Simulation summary

crystal	space group	case	method	remark	result	measured
Lu1 N2	No. 225	-	GGA-PBEsol	-	calculated density 9.111 g/cm^3; nearest-neighbor distance averaged over all atoms 2.290 Å; unit-cell parameter a 5.289 Å; ⟨d⟩ from the N site to its 4 NNs 2.290 Å	-
NaW2N2F7	Cm	-	r²SCAN	-	total magnetic moment per atom 0.00 Bohr magnetons per atom	-
LiTh2N3	R-3m	-	r²SCAN	-	total magnetic moment per atom 0.00 Bohr magnetons per atom	-
Mn2 Si2 Y1	No. 139	-	r²SCAN	-	largest atomic magnetic moment 2.37 μB; magnetization 0.00 T; modulus of the electron spin polarization P(EF) 0.0 %; ferromagnetic stabilization energy relative to the lowest competing magnetic order -28 meV per magnetic atom	ordered moment = 2.4 μB (for Mn, 80 K, neutron powder diffraction)
Br2 Cs2 I4 Sn1	No. 139	-	HSE	-	calculated smallest direct gap 0.99 eV	Br2 Cs2 I4 Sn1 (alloy, Fm-3m): band gap = 1.4 eV (film, from diffuse reflectance spectra)
H1 Li2 O2 Tl1	No. 38	-	HSE	-	calculated E_gap 1.25 eV	-
Au1 Gd1	No. 51	-	r²SCAN	-	atomic volume 23.7 Å3/atom	Au1 Gd1 (Pm-3m): volume = 23.35 Å³/atom (diffraction)
Cl3 Fe1 Rb1	No. 214	-	r²SCAN	-	total magnetic moment per atom 0.00 Bohr magnetons per atom	-
arsenopyrite-type FeAsSe	-	-	r²SCAN	-	calculated density 7.40 g/cm^3; cohesive energy 3.56 eV atom⁻¹	density = 7.24 g/cm³ (arsenopyrite type, 298 K, X-ray density)
A15 Mo3Al	Pm-3n	-	r²SCAN	-	heat of formation -0.26 eV atom⁻¹	-
Sr(OH)2	Pnma	-	GGA-PBE	-	calculated density 3.33 g/cm^3; decomposition energy (negative if stable) -41 meV atom⁻¹; cohesive energy 4.32 eV atom⁻¹	-
delta-TiH₂	No. 225	-	WC	-	N(E) within ~0.2 eV of EF 0.579 states/eV per atom; ⟨vF⟩ 1.923 10⁵ m/s	-
Pa1 Te1	No. 166	-	r²SCAN	-	calculated density 9.90 g/cm^3; cohesive energy 5.11 eV atom⁻¹; D(EF) 0.993 per eV per atom	-
InAlP2	P-4m2	-	GW (G0W0@LDA)	-	calculated E_gap 2.34 eV	Al0.5In0.5P (alloy, F-43m): smallest direct gap = 2.61 eV (film, 6e+17 carriers per cm³, p-type cladding layer in laser structure, photoreflectance)
fcc Cu	-	-	rVV10	-	atomic volume 12.2 Å3/atom	volume = 11.58 Å³/atom (diffraction)
cubic CdF₂	-	-	r²SCAN	-	calculated density 6.39 g/cm^3; cohesive energy 3.44 eV atom⁻¹	density = 6.33 g/cm³ (298 K), cohesive energy = 3.32 eV per atom (heats of formation)
Na3Cr5O8	P63/mmc	-	r²SCAN+U	the magnetic order is undecided	largest atomic magnetic moment 2.98 μB; magnetization 0.00 T; modulus of the electron spin polarization P(EF) 0.0 %	-
Os2 Si2 Tb1	No. 139	-	r²SCAN	4f moments left out	total magnetic moment per atom 0.00 Bohr magnetons per atom	-
Co6 Nb1 Ta1	No. 187	-	GGA-PBEsol	-	heat of formation -0.25 eV atom⁻¹	-
AlBNAs	R3m	at 2 GPa	GGA-PBEsol	-	unit-cell parameter a 3.238 Å; cell parameter along the c axis 16.19 Å; calculated density 4.295 g/cm^3; nearest-neighbor distance averaged over all atoms 1.785 Å; shortest bond length from Al to its first coordination sphere 1.947 Å; largest Al–ligand distance in the first coordination shell 1.947 Å	-
Br2 N1 Ta1	No. 44	-	r²SCAN+rVV10	-	calculated density 6.29 g/cm^3; decomposition energy (negative if stable) 431 meV atom⁻¹; cohesive energy 4.75 eV atom⁻¹	-
Al1 Na1 Si1	No. 129	+1% (001) biaxial strain	GGA-PBEsol	-	N(E) within ~0.2 eV of EF 0.139 states/eV per atom; intraband plasma frequency ωp (isotropic average) 2.089 eV; Drude plasma frequency for light polarized in the basal plane 2.539 eV; Drude plasma frequency for light polarized along c 0.437 eV; bulk resistivity × MFP, directional mean 52.44 10⁻¹⁶ Ω m²; ρλ figure of merit for basal-plane transport 36.13 10⁻¹⁶ Ω m²	-
Bi2 Pt1	No. 157	-	r²SCAN+rVV10	-	total magnetic moment per atom 0.00 Bohr magnetons per atom	-
B3 Co1 Hf3	No. 63	-	r²SCAN	-	heat of formation -0.66 eV atom⁻¹	-
CoFeCrS4	P4122	transition: Curie	r²SCAN linear response	-	Curie-Weiss temperature from linear response -743 K	-
Cd1 Mg1 Se2	No. 160	-	HSE	-	calculated E_gap 2.34 eV	-
Li3YBi2Se2S4	C2/m	-	r²SCAN+D4	-	calculated density 5.17 g/cm^3; decomposition energy (negative if stable) 7 meV atom⁻¹	-
Fe2 La1 N1 P1	No. 63	-	r²SCAN	-	calculated density 6.77 g/cm^3; cohesive energy 5.20 eV atom⁻¹; D(EF) 0.44 per eV per atom	-
CsSrBr3	Pnma	-	r²SCAN	-	total magnetic moment per atom 0.00 Bohr magnetons per atom	-
TaWN	P4/nmm	-	GGA-PBEsol	-	calculated E_gap 0.00 eV	-
Ag1 Ga1 S1 Te1	No. 9	-	r²SCAN+rVV10	-	calculated density 5.53 g/cm^3; decomposition energy (negative if stable) 27 meV atom⁻¹; cohesive energy 3.38 eV atom⁻¹	-
O8 S2 Sc1 Tl1	No. 164	-	r²SCAN	-	heat of formation -2.00 eV atom⁻¹	-